Q: What does r2SCAN+U give for LiMnScCl6 (P-31c)?
A: The E_f is -2.06 eV atom⁻¹.

Q: What does r2SCAN+rVV10 give for orthorhombic BePtSe3 (Pnma, no. 62)?
A: The E_f is -0.60 eV atom⁻¹.

Q: What does r2SCAN+U+rVV10 give for triclinic MnI2F (P-1, no. 2)?
A: The E_f is -1.29 eV atom⁻¹.

Task: estimate the r2SCAN+U result for MgMn5O9F (P1).
Answer: E_f -2.11 eV atom⁻¹

Q: What does DFT (r2SCAN) give for trigonal SrVTeO6 (P312, no. 149)?
A: The E_f is -2.23 eV atom⁻¹.

Task: estimate the DFT (r2SCAN) result for orthorhombic Ga4AlSb4As (Imm2, no. 44).
Answer: E_f -0.26 eV atom⁻¹

Task: estimate the LAK result for rhombohedral Hf2NbMo3 (R-3m, no. 166).
Answer: E_f -0.14 eV atom⁻¹

Q: What does DFT (r2SCAN) give for tetragonal Fe4PdAl5 (P4/mmm, no. 123)?
A: The E_f is -0.34 eV atom⁻¹.

Q: What does DFT (r2SCAN) give for orthorhombic Sc6IrAu5 (Cmmm, no. 65)?
A: The E_f is -0.89 eV atom⁻¹.

Q: What does DFT (r2SCAN) give for monoclinic Ag3PdSc3O8 (C2/m, no. 12)?
A: The E_f is -2.03 eV atom⁻¹.

In experiments on NiF2 (P42/mnm), the formation enthalpy is -651.4 kJ/mol (298 K).
Q: What does r2SCAN-L give for rutile NiF2 (P42/mnm, no. 136)?
A: The E_f is -2.04 eV atom⁻¹.

Task: estimate the r2SCAN+rVV10 result for tetragonal SrCuSb2 (P4/nmm, no. 129).
Answer: E_f -0.60 eV atom⁻¹

Q: What does DFT-PBEsol give for monoclinic Ca2Fe2Ge2C (C2/m, no. 12)?
A: The E_f is -0.44 eV atom⁻¹.

Q: What does vdW-DF-cx give for tetragonal Ni5CuGa4 (P4/mmm, no. 123) (remark: doubtful: it includes the strain energy of another functional's geometry)?
A: The E_f is -0.30 eV atom⁻¹.

Task: estimate the r2SCAN+U result for trigonal Cr2UO6 (P-31m, no. 162).
Answer: E_f -2.73 eV atom⁻¹

Task: estimate the DFT (r2SCAN) result for tetragonal MoPt6Cu (P4/mmm, no. 123).
Answer: E_f -0.24 eV atom⁻¹

Q: What does DFT (r2SCAN) give for TiCo2Ir (P4/mmm)?
A: The E_f is -0.40 eV atom⁻¹.

Q: What does RPBE give for monoclinic LaVO4 (P21/c, no. 14)?
A: The E_f is -2.89 eV atom⁻¹.

Task: estimate the DFT (r2SCAN) result for rhombohedral Ru2CoAl4 (R-3m, no. 166).
Answer: E_f -0.49 eV atom⁻¹

Q: What does MACE-MPA-0 (machine-learned potential) give for BaMn2PSb (I4mm)?
A: The E_f is -0.51 eV atom⁻¹.

Task: estimate the PET-OMAD-S (machine-learned potential) result for tetragonal Sr2CaBN3 (P4/mmm, no. 123).
Answer: E_f -1.07 eV atom⁻¹

Q: What does PBEsol+D3(BJ) give for rhombohedral InGaAl5P7 (R3m, no. 160)?
A: The E_f is -0.42 eV atom⁻¹.

Task: estimate the DFT (r2SCAN) result for KPt2As2 (I4/mmm).
Answer: E_f -0.48 eV atom⁻¹

Q: What does DFT-PBEsol give for monoclinic YSc3Pt4Ag4 (Cm, no. 8)?
A: The E_f is -0.76 eV atom⁻¹.

Task: estimate the DFT-PBEsol result for cubic Tl4AsBi3 (P-43m, no. 215).
Answer: E_f 0.23 eV atom⁻¹

Q: What does r2SCAN+rVV10 give for monoclinic SrGa2PaI8 (P2/m, no. 10)?
A: The E_f is -1.01 eV atom⁻¹.

Task: estimate the AM05 result for tetragonal PtNiCu6 (P4/mmm, no. 123).
Answer: E_f -0.05 eV atom⁻¹

Task: estimate the DFT (r2SCAN) result for cubic Ba4PbTi3O12 (Im-3m, no. 229).
Answer: E_f -3.02 eV atom⁻¹

In experiments on YAl3 (P63/mmc), the formation enthalpy is -186 kJ/mol (at 298 K, by high-temperature Calvet calorimetry).
Task: estimate the PBE0 result for D019 YAl3.
Answer: E_f -0.50 eV atom⁻¹

Task: estimate the r2SCAN+rVV10 result for rhombohedral Cs7K2Ag3As2I6 (R-3m, no. 166).
Answer: E_f -1.25 eV atom⁻¹

Q: What does DFT-PBEsol give for orthorhombic TaRuPtCu (Pmmm, no. 47)?
A: The E_f is -0.39 eV atom⁻¹.

Q: What does r2SCAN+U give for rhombohedral Mg2MnWO6 (R3, no. 146)?
A: The E_f is -2.56 eV atom⁻¹.